Simulation summary

* GeS2 (I4_1/amd): DFT-LDA lowest optical phonon at the zone centre (negative if imaginary) -176.6 cm⁻¹
* CaHgO2(01-12) surface (R-3m): band alignment (HSE06, as a correction to r2SCAN+rVV10) margin for making hydrogen at pH 7 by HSE06 1.53 eV, margin for making oxygen at pH 7 by HSE06 1.07 eV, limiting margin for splitting neutral water by HSE06 at the most stable face 1.07 eV
* ZnSe (P6_3mc), ε = -2.4% along [11-20], all other strain components zero: HISS computed smallest direct gap 2.972 eV [lab value: unstrained ZnSe (F-43m): band gap = 2.58 eV (298 K)]
* A-type Y2O3 (P-3m1): r²SCAN volume 13.5 Å³ per atom [lab value: Y2O3 (Ia-3): volume = 14.90 Å³/atom (295 K, diffraction)]
* Ca2Pd6SiB (R-3m): r²SCAN reflectance (450 nm) 50 %, reflectance (550 nm) 57 %, reflectance (633 nm) 50 %, reflectance (650 nm) 48 %
* Sr(HF2)2 (Fddd): r²SCAN mean electron effective mass 0.57 electron masses
* alpha-Sr3(PO4)2, Sr vacancy, Wyckoff 6c, x = 0, y = 0, z = 0.21, in the chemical potential limit that most favors the defect: r2SCAN with HSE06 band edges (remark: further charges may be stable) formation energy with Fermi level in mid gap -2.09 eV
* Sc5Bi3 (P63/mcm): r²SCAN bulk modulus 71 GPa
* Sr3Y(BO3)3(31-42) surface (R-3), outermost layer O, subsurface O, O and BO, from the bulk band edges: HSE surface electron affinity 0.10 eV
* Mg2Sc2S3Te2 (P-3m1): BEEF-vdW hole mass (harmonic mean over directions) 4.025 m_e
* P6_3/mcm Zr5Al3C(10-10) deposited on Imma NiFe2O4(100) [spinel (110)]: r2SCAN+rVV10 shortest distance across 1.81 Å, interface dipole -0.40 eV
* BaCoInO4 (P1): r2SCAN+U net magnetic moment 0.00 μB per atom
* Au2Cu2InSn (I4mm): MACE-MPA-0 (machine-learned potential) formation energy -0.10 eV per atom
* BaYb2Sb2 (P-3m1): r2SCAN+rVV10 nearest neighbours (Yb–Sb) 3.10 Å, nearest neighbours (Ba–Sb) 3.62 Å
* AsSeCl (P3m1), +1.5% biaxial strain parallel to (0001): EV93 computed band gap 1.31 eV
* B4 MgSe: r²SCAN (remark: without LO-TO splitting) highest zone-center phonon frequency 296 cm⁻¹
* Rb2CuTaSe4 (Fddd), N-for-Se substitution: HSE (remark: further charges may be stable) transition level above valence band (0/-1) 0.92 eV, transition level below conduction band (0/-1) 1.99 eV
* NiPSe3 (C2/m), temperature: 600 K: r2SCAN+rVV10 frequency below which heat is carried (50%) 47 cm-1, frequency below which heat is carried (90%) 95 cm-1
* CsVO3 (Pbcm): HSE (remark: it relaxed far from the starting structure) computed band gap 4.72 eV [lab value: optical gap = 3.37 eV (powder, indirect transition, Tauc plot)]
* K2Np2HfSe6 (C2/m): r2SCAN+rVV10 energy above hull 21 meV/atom, cohesive energy 4.86 eV/atom, density 5.91 g/cm³, formation energy with spin-orbit coupling -1.679 eV/atom
* CsCuCrF6 (Imma): r2SCAN+U electron density of states mass 20 m_e, effective density of conduction states at 300 K 2.2e+21 per cm³, distance to the next conduction band of its spin 0.35 eV, hole density of states mass 18 m_e, effective density of valence states at 300 K 1.9e+21 per cm³, distance to the next valence band of its spin 0.05 eV
* Cd3As2 (I4_1/acd): MACE-MPA-0 (a learned potential that was trained on PBE), at its own relaxed structure and not DFT's volume 27.1 Å³ per atom [lab value: volume = 25.36 Å³/atom (100 K, diffraction)]
* Mo3Ir (Pm-3n), at 5 GPa: PBEsol+DMFT largest lasting moment of a d shell in the paramagnet 0.125 μB, largest instantaneous moment of a d shell 1.763 μB, mass enhancement of the quasiparticles 1.102
* ZnAl4As4S (R3m): r²SCAN mean electron effective mass 0.34 electron masses